Ga3Ba3N5 (C2/c, No. 15) by r2SCAN + SOC => spin splitting ΔEVB 0.00 meV, valence-band spin-splitting coefficient α 0.00 eV Å, magnitude of the conduction-band spin splitting 0.00 meV, CB spin-splitting coefficient α 0.00 eV Å
Sb2SeS2 (Pnma, No. 62) by r2SCAN+rVV10 => G 15 GPa, Young modulus 37 GPa
W2MnRbO8 (C2/m, No. 12) by r2SCAN+U shifted to the HSE06 gap => refractive index at 589 nm in a direction 32° from the a axis 1.80, refractive index at 589 nm in a direction 8° from the b axis 1.84, n(589 nm) at 36° from c 1.85
UAl2 (Fd-3m) by HSE06 => net magnetization 1.07 μ_B/atom
ordered Cs0.5Rb1.5S (P-4m2, No. 115) by PET-OMat-S (machine-learned potential) => lowest optical-branch frequency at the BZ center (negative for an imaginary mode) 35.15 cm⁻¹, average lattice thermal conductivity at 300 K 1.086 W/m·K, κL perpendicular to c at 300 K 1.123 W/m·K, c-axis κ_lat at 300 K 1.012 W/m·K, direction-averaged lattice contribution to the thermal conductivity at 300 K with every element isotopically pure 1.087 W/m·K
PdHf6Se2 (P-62m, No. 189) by r2SCAN => CIE 1976 lightness 80, CIELAB a* -2, CIELAB b* 6, C* value in CIELAB color space 6
ordered SrAuSb0.5P0.5 (P-6m2, No. 187) by r2SCAN+rVV10 => R at λ = 450 nm 45 %, R at λ = 550 nm 48 %, R at λ = 633 nm 45 %, R at λ = 650 nm 45 %
Sr5P4 (Cmce, No. 64) by r2SCAN and r2SCAN+rVV10 => maximum polar-mode LO frequency ωLO 280 cm⁻¹
B2TeS2 (P-1) by r2SCAN+rVV10 => density ρ 3.72 g/cm³, energy above the convex hull of competing phases 23 meV/atom, E_coh 4.62 eV/atom
AlMnFe2 (I4mm, No. 107) by r2SCAN => main component Vzz of the EFG tensor at Al -0.57 ×10²¹ V/m², aluminum electric field gradient (EFG) asymmetry parameter 0.00, magnitude of CQ(Al) 2.02 MHz, highest Al NQR frequency 0.605 MHz
CuS2O4P2F12 (Fdd2, No. 43) by r2SCAN => per-atom electron population of the occupied Cu(3d) states 9.1, occupied Cu 3d band centre relative to the VBM -1.73 eV, per-atom electron population of the occupied P(3p) states 0.8, occupied P 3p band centre relative to the VBM -6.73 eV, per-atom electron population of the occupied S(3p) states 2.2, occupied S 3p band centre relative to the VBM -5.16 eV
Be2MgF6 (C2/c, No. 15) by r2SCAN => compression modulus 12 GPa
C5H8ClN3 (C2/m, No. 12) by r2SCAN+rVV10 => dNN(H–N) 1.01 Å, dNN(C–H) 1.08 Å, dNN(C–N) 1.35 Å, dNN(H–Cl) 2.05 Å
Sr2Ni4SnSi (P-3m1) by r2SCAN => G 33.3 GPa, Young modulus 87.0 GPa, ν 0.31, density ρ 5.78 g/cm³, bulk modulus 71.5 GPa, universal anisotropy factor AU 2.2
post-perovskite magnesium metagermanate (Cmcm, No. 63), -2% (100) biaxial strain by rigid-ion Morse (force field) => volume per atom 9.1 Å3/atom [lab value: unstrained MgGeO3 (C2/c): volume 10.88 Å³/atom (293 K, diffraction)]
4H-carborundum (P63mc, No. 186), B_Si–H_i center by HSE06 => binding energy (energy released on pairing) for Fermi energy at the valence band edge 2.01 eV, binding energy (energy released on pairing) for Fermi energy at mid-gap 2.30 eV, binding energy (energy released on pairing) for Fermi energy at the conduction band edge -0.42 eV, binding energy (energy released on pairing) for neutral defects 4.34 eV